First-principles data

crystal	space group	system	theory	remark	result	measured
Sc₄Zn₂InGa (0001)	R3̄m	top layer Sc, then Ga and, on the other side, top layer Zn, then Sc	r2SCAN meta-GGA	-	mean specific surface energy 1.46 J/m^2; average isotropic surface stress (positive = tensile) 0.9 N/m	-
Rb₃TlCe₃S₈	R3̄m	-	r2SCAN+rVV10	-	m(Ce) 0.65 μ_B	-
ErCu₄Au (100)	F4̄3m	top layer half a layer of Cu, then Au	r2SCAN meta-GGA	-	workfunction 4.32 eV	-
BaZrTe₃	Pnma	-	r2SCAN+rVV10	-	elastic tensor component C44 25.7 GPa; elastic tensor component C55 21.5 GPa; elastic tensor component C66 32.8 GPa	-
K₆IBr₅	C2/m	-	r2SCAN+rVV10	-	specific heat capacity at constant volume cV (T = 298 K) 0.386 J/g·K	-
TlGd(PO₄)₂	I4̄m2	-	r2SCAN meta-GGA	-	Curie-Weiss temperature θCW -0.66 K	-
M'-YTaO4	P2/c	+3% shear strain between [010] and [100]	TASK	-	calculated Eg (direct) 5.608 eV	unstrained YTaO4 (C2/c): band gap = 5.0 eV (transmittance)
InAs/GaAs₀.₀₆₂₅Sb₀.₉₃₇₅ interface on GaAs₀.₀₆₂₅Sb₀.₉₃₇₅(001)	-	-	HSE06 + spin-orbit coupling	-	conduction band lineup (second layer measured from the first layer) 0.808 eV; valence band lineup (first layer measured from the second layer) -0.550 eV; calculated band gap Eg of the first layer 0.303 eV; calculated band gap Eg of the second layer 0.561 eV	-
A-type yttrium oxide	-	oxygen vacancy (V_O), Wyckoff site 1a, (x, y, z) = (0, 0, 0), atomic chemical potentials minimizing the defect formation energy	r2SCAN with HSE06 band edges	further charges may be stable	defect formation energy at the valence band maximum (q = +2) -8.30 eV; defect formation energy at the valence band maximum (q = +1) -3.53 eV; defect formation energy at the valence band maximum (q = 0) 0.24 eV	-
LiCu₂O₂	Pnma	-	r2SCAN meta-GGA	-	electron effective mass m* 3.70 m0	-
TaW₇	P4/mmm	Cu at infinite dilution	r2SCAN meta-GGA	it replaces W	E_sol at the solubility limit 1.83 eV; solute-induced volume change -2.8 Å³ per solute atom	-
tetragonal yttrium niobate (101)	I4₁/a	top layer YO, then O, O, Nb, O, O, Nb, O, O, YO and O, from the bulk band edges	r2SCAN meta-GGA	-	surface electron affinity χ 1.45 eV	-
Sr3InP3	Cmce	-	r2SCAN+rVV10	-	indium electric field gradient (Vzz) -6.08 ×10²¹ V/m²; η of the EFG at In 0.67; unsigned quadrupole coupling constant (QCC) of In 114 MHz; highest zero-field quadrupole resonance frequency of the In nuclei 18.2 MHz	-
Mg4GaSn4	I4/mmm	-	r2SCAN meta-GGA	-	imaginary dielectric function ε2 (interband only) at 3 eV 8.6; imaginary dielectric function ε2 (interband only) at 5 eV 1.8	-
Cs₂RbUCl₆	Pmmn	-	HSE06 hybrid DFT	-	calculated Eg 2.61 eV	-
LiTcBr₆	C2/m	-	HSE06 hybrid DFT	-	calculated Eg 0.00 eV	-
LaZnInS₃	Pnma	T/K = 300	r2SCAN meta-GGA	-	phonon frequency at which cumulative κ_lat reaches 50% of the total 30 cm^-1; phonon frequency at which cumulative κ_lat reaches 90% of the total 134 cm^-1	-
La₂MgIr₃Si₄	P4̄m2	-	r2SCAN meta-GGA	-	electronic DOS at the Fermi energy 0.54 per eV per atom	-
titanium dibromide	C2/m	freestanding sheet, layer count 3	DFT-LDA	-	valence band maximum below the vacuum level 4.41 eV	-
BaLi₂AgZn	I4mm	-	HSE06 hybrid DFT	-	lowest optical-branch frequency at the BZ center (negative for an imaginary mode) 73.08 cm^-1	-
CsMgZnBiSe	C2221	-	r2SCAN meta-GGA	-	net spin moment 0.00 Bohr magnetons per atom	-
Pb₅CdSn₂S₈	Cm	-	r2SCAN meta-GGA	-	hole eff. mass (directional harmonic avg.) 0.334 m0	-
Ti₂NiIr	Fmmm	-	r2SCAN meta-GGA	-	CIELAB lightness 74; CIELAB red-green coordinate a* 2; b* coordinate in CIELAB colour space -6; CIELAB chroma C* 6	-
W₅Ir₆Pt	Immm	-	r2SCAN meta-GGA	-	400–700 nm absorption cross section per volume of a sphere in water in the small-particle limit 8.6 μm²/μm³; 700–1350 nm absorption cross section per volume of a sphere in water in the small-particle limit 3.0 μm²/μm³	-
C₆H₄BCl₃N₂Te	C2/m	-	r2SCAN+D3(BJ)	-	atomic volume 14.7 Å3/atom	-
Ir₃RhAl₄ (100)	I4/mmm	slab thickness = 6.3 Å	DFT (PBEsol)	-	surface energy σ 2.21 J/m^2	-
InGaSe₃	P6₁	-	r2SCAN+rVV10	-	formation energy from the elements -0.69 eV per atom	-
Sr₄Au₃Zn	Pmm2	-	r2SCAN meta-GGA	-	zinc electric field gradient (Vzz) 3.99 ×10²¹ V/m²; η of the EFG at Zn 0.54; unsigned quadrupole coupling constant (QCC) of Zn 11.8 MHz; highest zero-field quadrupole resonance frequency of the Zn nuclei 3.36 MHz	-
Mg₂FeO₄	I4₁/amd	-	DFT (PBEsol)	-	density of states within about 0.4 eV of the Fermi energy 0.394 states/eV per atom; spin polarization near EF 99.83 %; highest spin magnetic moment among all atomic sites 3.008 μ_B	-
Zr8Sn4CN3	P-3m1	-	r2SCAN meta-GGA	-	shortest Zr–N bond length 2.29 Å; shortest Zr–C bond length 2.30 Å; shortest Zr–Sn bond length 3.08 Å	-
Tl₃YBi₂Se₆	C2/m	-	r2SCAN + spin-orbit coupling	-	spin-orbit-induced spin splitting in the valence band 0.00 meV; spin-splitting parameter α of the valence band 0.00 eV Å; spin-splitting energy ΔE (CB) 0.00 meV; linear spin-splitting coefficient of the conduction band 0.00 eV Å	-
NaCuHfSe₃	Pnma	-	HSE06 hybrid DFT	-	calculated min. direct gap 1.13 eV; calculated E_gap with SO coupling 1.11 eV	NaCuHfSe3 (P21/m): band gap = 1.3 eV (powder, diffuse reflectance)